Simulation summary

MS2 gives tetragonal VMoO5 (space group P4/n) a spin moment per V atom of 0.63 μB. Experimentally, VMoO5 (P4/n) has an ordered moment of 0.41 μB (for V, 2 K, neutron powder diffraction).